crystal & symmetry & theory & result & expt. \\
\hline
Ca$_{2}$PI & R-3m & PET-OMAD-S (machine-learned potential) & standard entropy at 298.15 K 147.68 J/(mol K) & - \\
hcp osmium (Os) & - & DFT-PBEsol & lowest zone-center optical phonon frequency (negative if imaginary) 168.7 cm^-1; coefficient of linear expansion at 300 K averaged over the three principal axes 4.717 ppm/°C; in-plane (⊥ c) coefficient of linear thermal expansion at 300 K 4.301 ppm/°C; linear thermal expansion coefficient parallel to the c axis at 300 K 5.548 ppm/°C; macroscopic Grüneisen parameter at 300 K 2.192; constant-pressure heat capacity (Cp) at 300 K 24.21 J/(mol K) & linear thermal expansion coefficient 4.68 10⁻⁶/K (hcp), linear thermal expansion coefficient 4.9 10⁻⁶/K (hcp, in the basal plane), linear thermal expansion coefficient 5.8 10⁻⁶/K (hcp, along c, 323 K), Grüneisen parameter 2.1 (295 K, Grüneisen's first rule), heat capacity 24.7 J/(mol K) (300 K) \\
Sc$_{3}$RuC$_{4}$ & Immm & a learned potential, harmonic, at constant volume, on a structure that the potential relaxed and DFT didn't & harmonic heat capacity at 298 K by a learned potential 143.2 J/(mol K) & - \\
TbRhBi & P6$_{3}$mc & r2SCAN, quasi-harmonic to first order, at constant pressure, with the electrons' part, if any & r2SCAN isobaric heat capacity at 300 K 76.5 J/(mol K) & - \\